DFT results

anisotropic Eliashberg theory in PBEsol run on Li₄MoB₄ in P3̄m1, No. 164 finished: superconducting temperature by anisotropic Eliashberg theory = 3.3 K
anisotropic Eliashberg theory in PBEsol run on SrAu in Cmcm, No. 63 finished: superconducting temperature by anisotropic Eliashberg theory = 0.0 K
anisotropic Eliashberg theory in PBEsol run on SrSnP in P4/nmm finished: superconducting temperature by anisotropic Eliashberg theory = 0.7 K; vs experiment: superconducting temperature = 2.3 K (by heat capacity, on a single crystal)
anisotropic Eliashberg theory in PBEsol run on KIn₂ in Imma, No. 74 finished: superconducting temperature by anisotropic Eliashberg theory = 2.9 K
anisotropic Eliashberg theory in PBEsol run on HgCdPb₃ in I4mm, No. 107 finished: superconducting temperature by anisotropic Eliashberg theory = 3.6 K
anisotropic Eliashberg theory in PBEsol run on LiIrAl₂ in Fm3̄m, No. 225 finished: superconducting temperature by anisotropic Eliashberg theory = 0.6 K
anisotropic Eliashberg theory in PBEsol run on HfTaNb₄ in P2/m, No. 10 finished: superconducting temperature by anisotropic Eliashberg theory = 11.7 K
anisotropic Eliashberg theory in PBEsol run on ScAl₇ in Fm3̄m, No. 225 finished: superconducting temperature by anisotropic Eliashberg theory = 2.7 K